crystal & space group & case & method & remark & result & experimental value \\
\hline
FrPbF3 & R3c & - & PBEsol & - & hole mass (harmonic mean over directions) 0.447 m_e; shear modulus (Hill average) 10.73 GPa; Young's modulus (Hill average) 29.42 GPa; elastic constant C11 56.29 GPa; elastic constant C12 38.30 GPa; elastic constant C13 30.43 GPa & - \\
FrMnFeF$_6$ & Imma & - & r2SCAN+U & - & hole mass (along a) 1.1 m_e; hole mass (along c) 7.1 m_e; hole mass (along b) 7.6 m_e & - \\
NaHgAlCl6 & C2 & - & r2SCAN+rVV10 shifted to the HSE06 gap & - & onset of direct absorption at 1 per μm 5.18 eV; computed onset above band gap 0.33 eV; onset of direct absorption at 10 per μm 6.13 eV; direct absorption at 589 nm 0.00 per μm; efficiency of an ideal solar cell 0.5 μm thick by direct absorption 0.0 % & - \\
Au deposited on amorphous HfSiO$_4$ & - & - & r2SCAN with HSE06 band edges & a learned potential made the glass; doubtful & hole barrier 3.78 eV & - \\
L21 Ni$_2$HfGa & - & - & r²SCAN & without LO-TO splitting & top optical phonon 197 cm⁻¹ & - \\
weberite Na$_2$CuGaF$_7$ & - & interchange of one Cu atom and one Ga atom, charge: 0 & r²SCAN & - & energy to exchange two nearby atoms 0.41 eV & - \\
AlZn$_3$ & R$\bar{3}$m & +1.5% (0001) biaxial strain & PET-OMat-S (machine-learned potential) & - & volume 16 Å³ per atom & - \\
AgAu2O4 & I41/a & - & r²SCAN & - & vibrational free energy (50 K) 60 meV/atom; vibrational free energy (100 K) 58 meV/atom; vibrational free energy (200 K) 45 meV/atom; vibrational free energy (298 K) 25 meV/atom; vibrational free energy (600 K) -73 meV/atom; vibrational free energy (1000 K) -260 meV/atom & - \\
V2IrB2 & Pnnm & dilute Mg solute & r²SCAN & it replaces V & heat of solution at saturation 1.08 eV; change of volume 3.1 Å³ per solute atom & - \\
Ba3Pd2Zn2 & Immm & - & r²SCAN & - & resistivity at 300 K 57 μΩ cm & - \\
Mn2Co3Si & P-3m1 & - & MACE-MPA-0 (machine-learned potential) & - & volume 11 Å³ per atom & - \\
La$_3$HgBr$_3$ & Pm$\bar{3}$m & - & r2SCAN+rVV10 & - & shear modulus 25 GPa; Young's modulus 63 GPa & - \\
NbAuZn & I4mm & - & r²SCAN & - & interband ε2 (0.5 eV) 23; interband ε2 (0.75 eV) 58; interband ε2 (1 eV) 48; interband ε2 (1.25 eV) 28; interband ε2 (1.5 eV) 22; interband ε2 (2 eV) 18 & - \\
Mn$_4$Ta$_2$O$_9$ & Cc & - & r2SCAN+U & - & hole mass (along a) 4.0 m_e; hole mass (along b) 21 m_e & - \\
Tl$_2$PbP$_2$O$_7$ & R32 & - & r²SCAN & - & distance to the next valence band 1.29 eV & - \\
LaCo$_3$Cu$_2$ & P6/mmm & - & PBEsol & - & net moment 0.6 μB per atom & - \\
InGaN$_2$ & P3m1 & -3% strain along [0001], no Poisson relaxation & GW (G0W0 from PBEsol) & - & computed band gap 1.3 eV & In0.5Ga0.5N (alloy, wurtzite, P63mc): band gap 1.75 eV (film, 295 K, optical absorption) \\
RhSn$_2$ & I4/mcm & - & r2SCANh & - & lattice constant a 6.443 Å; lattice constant c 5.615 Å & a = 6.398, c = 5.643 Å (CuAl2 type (C16), high-temperature modification, X-ray diffraction) \\
Ag3TeS & R-3 & - & r²SCAN & - & mean Bader basin volume (Ag) 19.3 Å³; mean Bader basin volume (Te) 30.6 Å³; mean Bader basin volume (S) 20.5 Å³ & - \\
V$_3$Ru$_3$Ga$_2$(11$\bar{2}$0) & R3m & film thickness 6.3 Å & HSE06 & - & density of states within about 0.2 eV of the Fermi level 0.419 states/eV per atom & - \\
ZrCuSiAs-type LaZnAsO & P4/nmm & (102) surface, ending in ZnO over As & r²SCAN & - & filled surface states above valence top 0.19 eV; tensile surface stress averaged over directions 1.3 N/m & - \\
Ba$_4$Ti$_3$Se$_{10}$ & I4/mmm & - & HSE06 & - & volume 27 Å³ per atom & - \\
SbOSe & C2 & - & r2SCAN+rVV10 & - & electrons per atom (filled shells, Sb 5s) 1.7; band centre from the valence band top (filled shells, Sb 5s) -7.76 eV; electrons per atom (filled shells, Sb 5p) 1.7; band centre from the valence band top (filled shells, Sb 5p) -4.29 eV; electrons per atom (filled shells, O 2p) 5.0; band centre from the valence band top (filled shells, O 2p) -4.26 eV & - \\
Ba$_4$Zr$_3$O$_{10}$ & I4/mmm & p-type conduction & HSE06 + SOC & - & highest power factor over relaxation time (300 K) 18 ×10¹⁰ W/(m K² s); highest power factor over relaxation time (600 K) 30 ×10¹⁰ W/(m K² s); highest power factor over relaxation time (900 K) 38 ×10¹⁰ W/(m K² s) & - \\
WMoO$_6$ & Amm2 & p-type conduction & HSE06 + SOC & - & Seebeck coefficient at 900 K (doping 1e+18 per cm³) 819 μV/K; Seebeck coefficient at 900 K (doping 1e+19 per cm³) 621 μV/K; Seebeck coefficient at 900 K (doping 1e+20 per cm³) 422 μV/K; Seebeck coefficient at 900 K (doping 1e+21 per cm³) 225 μV/K & - \\
KMgBO$_3$ & P2$_1$3 & - & r²SCAN & - & energy of a vacancy of O in a face 5.98 eV & - \\
Ti$_5$ZnAl$_2$ & I4/mmm & - & r²SCAN & - & field gradient Vzz (Zn) 0.71 ×10²¹ V/m²; field gradient's asymmetry (Zn) 0.00; quadrupole coupling size (Zn) 2.08 MHz; highest NQR line (Zn) 0.624 MHz; field gradient Vzz (Al) -1.88 ×10²¹ V/m²; field gradient's asymmetry (Al) 0.00 & - \\
amorphous SiO$_2$/ZrO$_2$/Ta$_2$O$_5$-doped HfO$_2$ (9.2 mol% SiO$_2$, 9.2 mol% ZrO$_2$ and 2.6 mol% Ta$_2$O$_5$) & - & - & r2SCAN+rVV10 & a learned potential made the glass & density 8.651 g/cm³; Young's modulus 142.912 GPa; mean coordination of the cations 6.299; mean bond length 2.082 Å; formation energy -3.612 eV/atom & - \\
RbPbBr$_3$ & R$\bar{3}$c & - & mBEEF & - & energy of formation -1.5 eV per atom & - \\
Li$_2$BaSbH & Cmcm & - & r2SCAN shifted to the HSE06 gap & - & computed onset above band gap 0.43 eV; onset of direct absorption at 10 per μm 2.40 eV; direct absorption at 589 nm 4.2 per μm; efficiency of an ideal solar cell 0.5 μm thick by direct absorption 21.0 % & - \\
a-SnO$_2$-SiO$_2$ (30 mol% SiO$_2$, balance SnO$_2$) & - & - & r2SCAN+rVV10 & a learned potential made the glass & harmonic heat capacity (100 K) 0.174 J/(g K); harmonic heat capacity (150 K) 0.260 J/(g K); harmonic heat capacity (200 K) 0.330 J/(g K); harmonic heat capacity (250 K) 0.384 J/(g K); harmonic heat capacity (300 K) 0.426 J/(g K); harmonic heat capacity (400 K) 0.484 J/(g K) & - \\
Sc$_3$Mg$_2$Ir & Cmmm & - & r²SCAN & - & plasma frequency 2.45 eV; rms Fermi velocity 2.88 ×10⁵ m/s; resistivity times mean free path 25.7 ×10⁻¹⁶ Ω m²; lowest plasma frequency 2.12 eV; highest plasma frequency 2.67 eV; resistivity times mean free path along best axis 22.5 ×10⁻¹⁶ Ω m² & - \\